DFT results

When Fm-3m PbF2(111) on P63/mmc MoS2(0001) is calculated with r²SCAN+rVV10, the ideal work of separation is 0.30 J/m2, the shortest nearest-neighbour distance across the interface is 3.04 Å and the potential step due to the interface dipole is 0.19 eV. When monoclinic VMo<sub>3</sub>S<sub>2</sub>Se<sub>6</sub> (Pm) (+1.2% biaxial strain in the (001) plane) is calculated with PBEsol+DMFT, the largest long-lived d-shell local moment in the paramagnetic state is 0.376 μB, the largest instantaneous d-electron local moment is 1.845 μB and the mass enhancement m*/m is 1.283. We ran r2SCAN on Sc4NiGa12 (Im-3m) and found that its CIELAB lightness is 83, its CIELAB a* (+ red, − green) is -1, its CIELAB b* is 0.00 and its C*<sub>ab</sub> is 1. We ran r2SCAN on orthorhombic PtPr (Cmcm) and found that its Re(ε) at 633 nm is 7.8 and its imaginary part of the dielectric function at 633 nm is 14. When Ni2VGe (P4/mmm) is calculated with r2SCAN, the formation energy per atom is -0.23 eV per atom. We ran r2SCAN on orthorhombic Ni<sub>4</sub>Y<sub>3</sub> (Immm) and found that its unscreened Drude plasma energy is 3.19 eV, its smallest eigenvalue of the unscreened plasma frequency tensor is 1.95 eV, its energy of the lowest plasmon mode is 8.93 eV, its plasmonic quality factor −ε<sub>1</sub>/ε<sub>2</sub> at 633 nm is 0.20, its opaque-surface solar absorptance α<sub>sol</sub> is 40 % and its luminous transmittance T<sub>lum</sub> for a 10 nm thin film is 21 %. We ran r²SCAN+rVV10 on Im-3m Ta(110) on R3m BaTiO3(11-20) and found that its shortest nearest-neighbour distance across the interface is 2.08 Å and its potential step due to the interface dipole is 1.39 eV. When hexagonal Ga<sub>2</sub>Nb<sub>3</sub>LaB<sub>4</sub> (P-6m2) is calculated with r2SCAN, the total magnetic moment per atom is 0.00 Bohr magnetons per atom. We ran r²SCAN+rVV10 on tetragonal Mn<sub>6</sub>SiPo<sub>4</sub> (I4/mmm) and found that its crystal density is 6.85 g/cm3, its energy relative to competing phases is 80 meV per atom and its cohesive energy E<sub>c</sub> is 3.48 eV per atom. When amorphous 57SnO<sub>2</sub>-27ZnO-16MgO (mol%) is calculated with r²SCAN+rVV10 (remark: a learned potential made the glass), the volumetric mass density is 5.93 g/cm3. When CeAuGe (P63mc) is calculated with r2SCAN (remark: doubtful: it includes the strain energy of another functional's geometry), the formation energy per atom is -0.80 eV per atom. When Mo2O5 (I-4) is calculated with r2SCAN, the crystal density is 4.94 g/cm3, the energy relative to competing phases is 35 meV per atom, the cohesive energy E<sub>c</sub> is 5.72 eV per atom and the density of states at the Fermi level is 0.24 per eV per atom. When D03 GaFe<sub>3</sub> (Fm-3m) is calculated with BEEF-vdW, the mean atomic volume is 12.3 A^3/atom. Experiment gives GaFe3 (Pm-3m) a volume of 12.67 Å³/atom (diffraction). We ran HSE06 on orthorhombic CdCaOS (Pmm2) and found that its calculated band-gap energy is 1.53 eV. When tetragonal Hf<sub>3</sub>Ge (P4<sub>2</sub>/n) is calculated with r2SCAN, the first-neighbor distance r(Hf–Ge) is 2.75 Å. When Ho on Ga's site in Ga3AlN4 (P-43m) is calculated with r²SCAN with HSE06 band edges, the spectral width of the emission at room temperature (e⁻ capture, initial q = +1) is 0.46 eV. When rhombohedral Ga<sub>4</sub>CdP<sub>4</sub>S (R3m) is calculated with HSE06+D3, the calculated band-gap energy is 2.33 eV. When FeOsRhGe (F-43m) is calculated with MS-PBEl, the mean atomic volume is 13.4 A^3/atom. When orthorhombic Rh<sub>5</sub>Zr<sub>2</sub>Si (Pbam) is calculated with r2SCAN, the interband imaginary permittivity ε″ at 0.5 eV is 40, the interband imaginary permittivity ε″ at 0.75 eV is 25, the interband imaginary permittivity ε″ at 1 eV is 26, the interband imaginary permittivity ε″ at 1.25 eV is 23, the interband imaginary permittivity ε″ at 1.5 eV is 24 and the interband imaginary permittivity ε″ at 2 eV is 28. We ran r2SCAN on trigonal Pt<sub>3</sub>SeS<sub>3</sub>Te<sub>2</sub> (P3m1) (+2.4% biaxial strain in the (0001) plane, other dimensions held) and found that its electronic density of states near the Fermi level (within about 0.2 eV) is 0.369 states/eV per atom. We ran r2SCAN on rhombohedral Nb<sub>6</sub>SrK<sub>2</sub>Cl<sub>18</sub>(10-11) surface (R-3) (terminated by a half-occupied layer of Sr, with Cl beneath, from the bulk band edges) and found that its conduction band minimum below the vacuum level is 3.96 eV. When hexagonal NbS (P-6m2) is calculated with r2SCAN, the first-neighbor distance r(Nb–S) is 2.52 Å. When NaCl-type YbAs is calculated with r2SCAN, the normalized first moment of the occupied As 4p projected density of states about E<sub>F</sub> is -1.59 eV. When triclinic WCuO<sub>4</sub> (+2% uniaxial strain along [001]) is calculated with PBEsol, the electronic density of states near the Fermi level (within about 0.4 eV) is 0.360 states/eV per atom, the energy relative to the unstrained structure is 0.770 meV per atom and the σ<sub>uniaxial</sub> (tensile > 0) is 1.426 GPa.